Calculated properties

In experiments on unstrained InVO4 (Cmcm), the volume is 13.53 Å³/atom (diffraction).
Q: What does MACE-MPA-0 (machine-learned potential) give for wolframite-type indium vanadate (space group P2/c, No. 13) (under biaxial strain of -3% in the (001) plane)?
A: The V/N is 11.1 Å³ per atom.

Q: What does r²SCAN-L give for Zr2TaN3 (space group Immm, No. 71)?
A: The V/N is 11.6 Å³ per atom.

Task: estimate the rev-vdW-DF2 result for Rh2Zn (space group R-3m, No. 166).
Answer: V/N 13.8 Å³ per atom

Q: What does SevenNet-0 (machine-learned potential) give for NaAlSiSe4 (space group I-4)?
A: The V/N is 27.0 Å³ per atom.

Q: What does r2SCAN meta-GGA give for Na4NbB3N6 (space group Im-3m)?
A: The V/N is 11.7 Å³ per atom.

Task: estimate the r²SCAN+rVV10 result for Tl2CeAs2O6 (space group C2/m, No. 12).
Answer: V/N 17.2 Å³ per atom

Task: estimate the r²SCAN+U result for a substitutionally disordered alloy of Ni0.5Ca0.5Nb2O6 (space group Pbcn, No. 60).
Answer: V/N 12.0 Å³ per atom

Task: estimate the DFT (PBEsol) result for SnSi2 (space group Pm, No. 6).
Answer: V/N 24.3 Å³ per atom

Q: What does DFT (PBEsol) give for Gd2WO6 (space group I-42m, No. 121)?
A: The V/N is 14.6 Å³ per atom.

Task: estimate the r2SCAN meta-GGA result for Zr4W2Al3C3 (space group C2/c, No. 15).
Answer: V/N 15.4 Å³ per atom

Task: estimate the r2SCAN meta-GGA result for MnCu4Zn5 (space group P4/mmm).
Answer: V/N 12.8 Å³ per atom

Q: What does r²SCAN+rVV10 give for Pb5Bi2Te2Se6 (space group P-3m1, No. 164)?
A: The V/N is 30.3 Å³ per atom.

Q: What does PET-MAD-S 1.6 (machine-learned potential) give for Al3B2As5 (space group I-4m2, No. 119)?
A: The V/N is 19.0 Å³ per atom.

Task: estimate the DFT (PBEsol) result for Zr3SiC (space group Pm-3m).
Answer: V/N 17.4 Å³ per atom

When unstrained Sc2O2S (P63/mmc) is measured, the volume is 13.43 Å³/atom (diffraction).
Task: estimate the WC result for scandium oxysulfide (space group P-3m1, No. 164) (under biaxial strain of +3% in the (0001) plane).
Answer: V/N 13.8 Å³ per atom

Task: estimate the r²SCAN+rVV10 result for C26H18Cl2N2Pd (space group P-1, No. 2).
Answer: V/N 10.9 Å³ per atom